Simulation summary

We ran DFT (PBEsol) on RuZrNbC in P-6m2, hexagonal and found that its ΔEf is -0.43 eV/atom. We ran r2SCAN+rVV10 on SnS2 in I-42d, tetragonal and found that its magnetic moment is 0.00 μ_B/atom. We ran PBEsol+DMFT at 600 K on NiCs2O3 in P-1, triclinic (double counting: following, kelvin: 600) and found that its smaller of the magnetic-ion shares of the valence and conduction band edge states in DMFT, taken as 0 when no gap exists or a wide band sets it is 0.0 %. We ran DFT (r2SCAN) on stannite-type ZnCu2GeTe4 and found that its ρ is 5.92 g/cm3, its energy relative to competing phases is 12 meV per atom and its cohesive energy (E_coh) is 3.01 eV/atom. In the lab, it shows a density of 6.067 g/cm³ (stannite, 300 K, X-ray). When NbSiC2 in R3m, rhombohedral is calculated with WC, the calculated bandgap energy is 0.00 eV. When NbPaN2 in Pnma, orthorhombic is calculated with DFT (r2SCAN), the ρ is 11.27 g/cm3, the energy relative to competing phases is -11 meV per atom, the cohesive energy (E_coh) is 7.22 eV/atom and the density of states at the Fermi energy is 0.38 per eV per atom. When V4Fe2O13 in P4/mmm, tetragonal is calculated with r2SCAN+U, the ρ is 2.05 g/cm3. Experimentally, V4Fe2O13 (phase not stated) has a density of 3.12 g/cm³ (crystalline phase). We ran DFT (r2SCAN) on NiZr4S8 in P21/m and found that its ΔEf is -1.68 eV/atom. We ran DFT (r2SCAN) on Na6Au7 in R-3m and found that its magnetic moment is 0.00 μ_B/atom. We ran hybrid DFT (HSE06) on TcCsO4 in Pnma, orthorhombic and found that its calculated direct band gap is 5.13 eV. We ran DFT (r2SCAN) on Li2CoS2 in Fdd2 and found that its ρ is 2.67 g/cm3 and its cohesive energy (E_coh) is 3.80 eV/atom. We ran DFT (PBEsol) on delafossite InAgO2 in R-3m, rhombohedral (+1% biaxial strain in the (0001) plane) and found that its calculated bandgap energy is 0.27 eV. Experimentally, unstrained InAgO2 (3-layer polytype, R-3m) has a band gap of 2.1 eV (powder, diffuse reflectance). We ran PET-OMAD-S (machine-learned potential) on TlBiS2 in R-3m (at 6 GPa) and found that its G_VRH is 27.43 GPa, its Young's modulus (Voigt–Reuss–Hill average) is 73.16 GPa, its elastic stiffness constant C11 is 112.6 GPa, its elastic stiffness constant C12 is 43.58 GPa, its elastic stiffness constant C13 is 63.89 GPa and its elastic stiffness constant C33 is 91.43 GPa. When Os2CeSi2 in I4/mmm, tetragonal is calculated with DFT (r2SCAN), the magnetic moment is 0.20 μ_B/atom. We ran DFT (PBEsol) on 4H-ZnS in P6_3mc, hexagonal (started as P63mc) and found that its G_VRH is 34.40 GPa, its Young's modulus (Voigt–Reuss–Hill average) is 90.10 GPa, its energy difference ΔE with respect to the zincblende phase is 1.57 meV per atom, its νH is 0.309 and its speed of sound (longitudinal, polycrystalline) is 5.446 km s⁻¹. When ZnS (cubic, F-43m) is measured, the shear modulus is 33 GPa (293 K, polycrystal average from single-crystal data). When ZnS (phase not stated) is measured, the Young's modulus is 75 GPa (single crystal). When ZnS (sphalerite, F-43m) is measured, the Poisson's ratio is 0.31 (isotropic polycrystal average) and the longitudinal speed of sound is 5.38 km/s (isotropic polycrystalline average). We ran r2SCAN+rVV10 on SnSO4 in C2/c, monoclinic and found that its magnetic moment is 0.00 μ_B/atom. When ZnCdSSe in P3m1, trigonal (on the lattice of HgZnSSe) is calculated with DFT (PBEsol), the G_VRH is 21.26 GPa, the Young's modulus (Voigt–Reuss–Hill average) is 56.70 GPa, the elastic stiffness constant C11 is 81.80 GPa, the elastic stiffness constant C12 is 42.26 GPa and the elastic stiffness constant C13 is 38.27 GPa. We ran r2SCAN+D4 on SbAsF8 in P1, triclinic and found that its ρ is 3.62 g/cm3 and its energy relative to competing phases is 16 meV per atom. When Ta2B in P-3m1, trigonal is calculated with DFT (PBE) (remark: without LO-TO splitting), the highest optical phonon frequency at Γ is 636 cm-1. When PdNa2K2H4 in Cmcm, orthorhombic is calculated with hybrid DFT (HSE06), the calculated direct band gap is 1.68 eV. When Sn4S5Se3 in P3m1, trigonal (+2.4% biaxial strain in the (0001) plane) is calculated with PBE+D3(BJ), the V/N is 24.3 A^3/atom. We ran DFT (PBE) on RhTe2 in Pnnm, orthorhombic and found that its calculated bandgap energy is 0.00 eV. As measured, RhTe2 (Pa-3) has a band gap of 0 eV (a metal, no gap). We ran DFT (r2SCAN) on MgLiSb in Pnma, orthorhombic and found that its electronic part of the relative permittivity at the r²SCAN level is 9.39. We ran r2SCAN+rVV10 on CuNaS in P4/nmm, tetragonal and found that its ρ is 4.03 g/cm3, its energy relative to competing phases is 41 meV per atom and its cohesive energy (E_coh) is 3.54 eV/atom. When CuIr in P4/mmm, tetragonal (on the lattice of NiCu) is calculated with DFT (PBE), the DOS within ~0.2 eV of EF is 1.207 states/eV per atom and the average vF is 4.177 10⁵ m/s. We ran DFT (r2SCAN) on VHfSi in P4/nmm, tetragonal and found that its modulus of rigidity (G) is 80 GPa and its Young's modulus (Y) is 207 GPa. We ran hybrid DFT (HSE06) on Mg2RuH6 in R-3 and found that its calculated direct band gap is 4.57 eV. We ran r2SCAN+U fit to orders, Monte Carlo on NiMgK2F6 in P4/mmm, tetragonal and found that its T_N from exchange constants fitted to spin-configuration energies is 77 K. When Ca2Si in Fm-3m, cubic is calculated with r2SCAN, quasi-harmonic to first order, the average linear CTE at 300 K (r2SCAN) is 13.4 ×10⁻⁶ K⁻¹, the linear thermal expansivity α averaged from 300 K to 1000 K using the r2SCAN meta-GGA is 14.1 ×10⁻⁶ K⁻¹ and the r2SCAN-calculated mean Grüneisen constant at 300 K is 1.23. We ran SCAN on 3C-SiC in F-43m and found that its V/N is 10.3 A^3/atom. In experiments on SiC (F-43m), the volume is 10.35 Å³/atom (diffraction). We ran DFT (PBEsol) on Ni5Co6Ru3 in P3m1, trigonal and found that its V/N is 11.2 A^3/atom. We ran r2SCAN+rVV10 on Ge23Si4 in Imma, orthorhombic and found that its V/N is 22.2 A^3/atom.